Calculated properties

In the lab, VRu (Pm-3m) shows a = 3.003 Å (polycrystal, X-ray diffraction). When CsCl-type VRu is calculated with GGA-PBEsol, the density is 9.640 g/cm³, the mean distance to the nearest neighbour is 2.572 Å, the lattice constant a is 2.970 Å and the mean distance from the Ru site to its 12 nearest neighbours is 2.704 Å.

We ran r²SCAN on Cr4Mn5 (space group I4/mmm) (remark: elastically unstable) and found that its density is 6.25 g/cm³.

We ran revTPSS on CoCu3Ga6 (space group P3m1) and found that its density is 7.82 g/cm³ and its states at Fermi level is 0.25 per eV per atom.

When MoCu5 (space group R32) is calculated with GGA-PBEsol, the density is 9.401 g/cm³, the mean distance to the nearest neighbour is 2.543 Å, the lattice constant a is 4.451 Å, the lattice constant c is 12.78 Å and the mean distance from Cu to its 12 nearest neighbours is 2.582 Å.